Simulation summary

rhombohedral LiMn2AsO6 (R3, #146); r²SCAN+U; mean atomic volume 9.4 Å3/atom
AgCuAl2 (P-6m2); vdW-DF-C09; mean atomic volume 15.0 Å3/atom
tetragonal La2Sc2Pb2C (I4/mmm, #139); LDA; mean atomic volume 24.4 Å3/atom
monoclinic palladium(II) selenite (P21/m, #11); r²SCAN+rVV10; mean atomic volume 15.0 Å3/atom [experiment: volume = 15.14 Å³/atom (193 K, diffraction)]
tetragonal SrMnSn (P4/nmm, #129); r²SCAN+rVV10; mean atomic volume 27.6 Å3/atom [experiment: volume = 27.89 Å³/atom (diffraction)]
cubic barium dichloride (Fm-3m, #225), at 6 GPa; LDA; mean atomic volume 26.9 Å3/atom [experiment: BaCl2 (Fm-3m) at ambient pressure: volume = 32.95 Å³/atom (diffraction)]
scheelite-type rubidium perrhenate; PBE; mean atomic volume 20.2 Å3/atom
argutite (germanium oxide), -1.2% biaxial strain in the (001) plane; PBE; mean atomic volume 9.8 Å3/atom [experiment: unstrained GeO2 (P42/mnm): volume = 9.20 Å³/atom (diffraction)]